First-principles data

[DFT (LDA)] Heusler ScPd2In in Fm-3m: DOS within ~0.2 eV of EF = 0.487 states/eV per atom, average Fermi velocity = 6.416 10⁵ m/s
[WC] zinc-blende cadmium sulfide in F-43m, ε_biax = +1.2% in the (001) plane: calculated lowest direct band-gap energy E_dir = 0.904 eV [experiment: unstrained CdS (sphalerite, F-43m): band gap = 2.42 eV (298 K)]
[hybrid DFT (HSE06)] orthorhombic CaPb2Cl6 in Immm: calculated smallest direct gap = 4.74 eV
[DFT (PBE)] cubic lithium (Li) in Im-3m: V/N = 20.3 Å^3/atom [experiment: volume = 21.63 Å³/atom (293 K, diffraction)]
[hybrid DFT (HSE06)] monoclinic PdNb2Se6 in C2/m: calculated electronic band gap = 0.00 eV
[DFT (r2SCAN)] wurtzite magnesium oxide, with the lattice vectors of ZnO: electron band mass = 0.37 m_e
[PET-OMat-S (machine-learned potential)] BeZnS2 in P-4m2, +0.5% uniaxial strain along [100]: V/N = 17.2 Å^3/atom
[DFT (PBE)] tetragonal CoRuAl2 in P4/mmm, superlattice, 1/1 stacking: ρ0λ within the basal plane = 9.671 10⁻¹⁶ Ω m², bulk resistivity × MFP, c direction = 10.87 10⁻¹⁶ Ω m², ν (Hill average) = 0.258, longitudinal wave speed cL in a polycrystal = 6.910 km s⁻¹, S-wave velocity of the polycrystalline material = 3.948 km s⁻¹, θD from the mean sound velocity = 560.4 K